With r²SCAN, we obtain for Ag3InMg4 [P4/mmm] an Ag 4d partial density of states at the Fermi level per eV per Ag atom of 0.028, an In 5s partial density of states at the Fermi level per eV per In atom of 0.071 and an In 5p partial density of states at the Fermi level per eV per In atom of 0.53.
With r²SCAN, we obtain for In6S19Sn8 [P1] a S 3p electron count per atom (filled states) of 4.6 and a band center ε_3p − E_VBM of occupied S states of -3.01 eV.
With r²SCAN, we obtain for Bi5La3O12 [I-43m] (at 600 K) a phonon thermal conductivity (κph) of 1.2 W/m-K, a kL (no isotope scattering) of 1.2 W/m-K, a κ_lat (grain size 100 nm) of 1.0 W/m-K, a lattice component of thermal diffusivity of 0.58 mm²/s, a CV per unit volume of 2.16 MJ/(m³ K) and a heat-capacity-weighted anharmonic linewidth-to-frequency ratio in percent of 7.9.
With r²SCAN, we obtain for PdPt3Se8 [R-3] (+1.6% biaxial strain in the (0001) plane) a DOS within ~0.4 eV of EF of 0.625 states/eV per atom, an energy relative to the unstrained structure of 4.456 meV/atom and a mean in-plane stress σ∥ (positive = tensile) of 2.157 GPa.
Calculations on holes in LiH2PO2 [C2/m] with HSE06 + SOC yield a max. power factor/τ (T = 300 K) of 11 ×10¹⁰ W/(m K² s), a max. power factor/τ (T = 600 K) of 15 ×10¹⁰ W/(m K² s) and a max. power factor/τ (T = 900 K) of 16 ×10¹⁰ W/(m K² s).
With r²SCAN, we obtain for B2CaLaPd2Pt6 [P6/mmm] a principal component of the electric field gradient at the calcium site of 3.09 ×10²¹ V/m², an EFG asymmetry parameter η at the Ca site of 0.00, a magnitude of CQ(Ca) of 3.04 MHz, a highest Ca NQR frequency of 0.652 MHz, a principal component of the electric field gradient at the lanthanum site of 14.4 ×10²¹ V/m² and an EFG asymmetry parameter η at the La site of 0.00.
With r²SCAN, we obtain for FO2Pa [P3m1] an average Pa Bader charge of 3.09 e, an average O Bader charge of -1.17 e and an average F Bader charge of -0.75 e.
With r²SCAN, we obtain for Ag2GeSr2 [C2/c] a plasma frequency of 1.42 eV, an rms electron group velocity at EF of 3.79 ×10⁵ m/s, a λ × ρ0 of 99.6 ×10⁻¹⁶ Ω m², an ωp,min of 1.11 eV, a max. plasma freq. of 1.82 eV and a resistivity–mean free path product along the best axis of 67.4 ×10⁻¹⁶ Ω m².
With r²SCAN+rVV10 shifted to the HSE06 gap, we obtain for C12H14N4O4 [P-1] a refractive index at 589 nm in a direction 37° from the b axis of 1.55, a n(589 nm) at 51° from the a axis of 2.14 and an index of refraction at 589 nm for light polarized 31° from the c-axis of 2.64.
With r²SCAN, we obtain for a Pd/AlAs(110) stack an interface energy per unit area of -1.80 J/m².
With BLYP, we obtain for MgPb3S5Sn (11-20) [R3m] (4.0 Å film) (remark: doubtful: it includes the strain energy of another functional's geometry) a surface energy of 0.06 J/m².
With r²SCAN, we obtain for In4Y5Zn [P4/mmm] a volume scaling exponent of the magnetic moment of -0.08 and a modulus of hydrostatic compression of 62.4 GPa.
With r²SCAN+U and HSE06, we obtain for Bi2CuFeO6 [R3] a maximum TSM electromechanical coupling k² of 21.5 %, a largest effective transverse piezoelectric coefficient of a clamped film of 2.71 C/m² and a highest figure of merit for piezoelectric energy harvesting of 12.7 GPa.
Calculations on ordered Mg0.25Cd0.5Zn0.25S [P3m1] with PBEsol (remark: without LO-TO splitting) yield an ω_max(Γ) of 367 cm-1.
Calculations on a sulfur-site vacancy in ordered CdTe0.2S0.8 [I-4m2] (site 4f at 0 0.5 0.64, in the growth that favours it most) with r²SCAN+rVV10 with HSE06 band edges yield a formation energy ΔEf with the Fermi level at the center of the bandgap of 1.29 eV.
With r²SCAN, we obtain for Ru4SmSn6 [I-42m] an enthalpy of formation of -0.34 eV atom⁻¹.
With r²SCAN, we obtain for N5NbY4 [I4] a reflectivity for light of wavelength 450 nm of 20 %, a reflectivity for light of wavelength 550 nm of 12 %, a reflectivity for light of wavelength 633 nm of 14 % and a reflectivity for light of wavelength 650 nm of 15 %.
With r²SCAN, we obtain for Sc4Co2CuZn [R-3m] a shear modulus of 49.2 GPa, a Young's modulus E of 125 GPa, a Poisson coefficient of 0.27, a mass per unit volume of 5.31 g/cm^3, a modulus of hydrostatic compression of 90.3 GPa and a universal anisotropy index A^U of 0.30.
With r²SCAN, we obtain for Al9Tb2Zr [P4/mmm] an rms electron velocity at the Fermi level of 8.54 10⁵ m/s, a ħω_p,a of 5.33 eV, an unscreened plasma frequency along b of 5.33 eV and an intraband plasma frequency for c-axis polarisation of 5.11 eV.
Calculations on AlLa3Se7V [P63] (at 300 K) with r²SCAN+rVV10 yield a cubic-to-harmonic force ratio in percent at classical thermal displacements of 18, a percentage contribution of four-phonon processes to the scattering of heat-carrying phonons of 4 and an off-diagonal contribution to lattice thermal conductivity in percent of 12.
With r²SCAN, we obtain for SiSr2Zn [P21/m] a mass per unit volume of 3.78 g/cm^3, an energy relative to competing phases of 30 meV/atom, a cohesive energy per atom of 2.83 eV atom⁻¹ and a density of states at the Fermi level of 0.10 per eV per atom.
Calculations on C5HfMo2Si2 [R3m] with PET-OMat-S (machine-learned potential) yield a lowest optical phonon frequency at Γ (imaginary shown as negative) of 40.71 cm-1.
Calculations on C4H3KN2O2S [P2/c] with r²SCAN+rVV10 yield a volume per atom of 11.6 Å³ per atom. Experimentally, it has a volume of 12.06 Å³/atom (296 K, diffraction).
With r²SCAN+rVV10 shifted to the HSE06 gap, we obtain for Cs2P2Si [Ibam] a static index of refraction (electronic only) of 2.36, a high-frequency dielectric constant ε∞ of 5.57, a refractive index at 589 nm of 2.57, an optical anisotropy Δn in the long-wavelength limit of 0.267, a double refraction for 589 nm light of 0.389 and a threshold energy for direct absorption of 1 per micrometer of 2.40 eV.